Benchmark for La5CoRe3O16 (P-1)

Volume
- experiment: 12.95 Å³/atom (diffraction)
- calculated, PBE+U: 13.2 Å³/atom
- calculated, r2SCAN+U: 12.94 Å³/atom

Net moment
- experiment: 0.052 μB (saturation moment per atom, powder, in a saturating field, 2 K, SQUID magnetization at 5 T)
- calculated, PBE+U: 0.04 μB/atom
- calculated, r2SCAN: 0.2 μB/atom
- calculated, r2SCAN+U: 0.04 μB/atom